Computed values

[rigid-ion Morse (force field)] BaCaTi2O6 (Amm2) (remark: doubtful): volume = 12 Å³/atom
[DFT (r2SCAN)] Rb2GeSi3O9 (P63/m): volume = 13 Å³/atom
[DFT (r2SCAN)] Ni3CuGe2 (Imma): volume = 12 Å³/atom
[vdW-DF-cx] RbK4AuAs2 (R-3m): volume = 32 Å³/atom
[hybrid DFT (HSE06)] Ti2VO4 (Cc): volume = 11 Å³/atom
[DFT (r2SCAN)] Mg3Au3Ga8 (Immm): volume = 18 Å³/atom
[rev-vdW-DF2] niobium oxytribromide (NbOBr3) (Aem2): volume = 32 Å³/atom
[SCAN] HfPdNiGa (F-43m): volume = 15 Å³/atom
[r2SCAN+rVV10] Na5WSbSe8 (Fdd2): volume = 28 Å³/atom
[DFT (r2SCAN)] SrZr2O5 (C2/m): volume = 14 Å³/atom
[r2SCAN+U+rVV10] Rb2PbMnI6 (R-3): volume = 42 Å³/atom
[DFT (PBEsol)] tetragonal yttrium pyrogermanate: volume = 13 Å³/atom [measured: volume 13.02 Å³/atom (diffraction)]